YF3 [No. 194] by r2SCAN -> r²SCAN bandgap excluding SOC 8.23 eV
SiAs [No. 36] by r2SCAN -> r²SCAN bandgap excluding SOC 1.52 eV [measured: SiAs (C2/m): band gap 1.45 eV (powder, diffuse reflectance)]
NaAcP2S6 [P-1] by r2SCAN -> r²SCAN bandgap excluding SOC 3.26 eV
CsLiTlCl3 [No. 11] by r2SCAN -> r²SCAN bandgap excluding SOC 4.26 eV
RbKAu4P2 [I-4m2] by r2SCAN -> r²SCAN bandgap excluding SOC 0.72 eV
RbAlBr4 [Pnma] by r2SCAN -> r²SCAN bandgap excluding SOC 5.00 eV
Cs3Rb2NaBr6 [No. 12] by r2SCAN -> r²SCAN bandgap excluding SOC 4.84 eV
Ca2VN3 [No. 15] by r2SCAN -> r²SCAN bandgap excluding SOC 1.99 eV
AgTeF5 [Pnma] by r2SCAN -> r²SCAN bandgap excluding SOC 3.84 eV
Cs3BeF5 [I4/mcm] by r2SCAN -> r²SCAN bandgap excluding SOC 6.93 eV